First-principles data

Compound, Symmetry, Case, Functional, Theoretical VBM–CBM gap [eV], experiment
TiPt2S2Se4, "P-3m1, No. 164", under biaxial strain of +2% in the (0001) plane, HSE06+D3(BJ), 0.0, -
hcp Ag, "P63/mmc, No. 194", under biaxial strain of -2% in the (11-20) plane, HSEsol, 0.0, "unstrained Ag (Fm-3m): band gap 0 eV (a metal, no gap)"
RhTa5O14, "P2/c, No. 13", -, r2SCAN+rVV10, 1.5, -
SnGe3, "P-4m2, No. 115", under biaxial strain of +0.5% in the (001) plane, r2SCAN meta-GGA, 0.0, -
HgGa2Se2, R-3m, -, HSE06 hybrid DFT, 1.7, -
Ba2Rh2Si3Ge3, "C2, No. 5", -, BEEF-vdW, 0.0, -
Cs2ZnGe4S10, "I-4, No. 82", -, DD-RSH-CAM with spin-orbit coupling, 5.0, -
SrRhPF, "P4/nmm, No. 129", -, HSE06 hybrid DFT, 0.0, -
InVO4, "Pnc2, No. 30", constrained to the InNbO4 lattice, HSE06 hybrid DFT, 3.4, -
ScNbO4, Pnc2, -, HISS, 5.8, "ScNbO4 (monoclinic wolframite-type, P2/c): band gap 4.8 eV (powder, UV-vis diffuse reflectance)"
Sc2FeCo3, P63/mmc, "(10-10) surface, 8.4 Å film", HSE06 hybrid DFT, 0.0, -
Ti6NbMoGe4, "C2/m, No. 12", -, HSE06 hybrid DFT, 0.0, -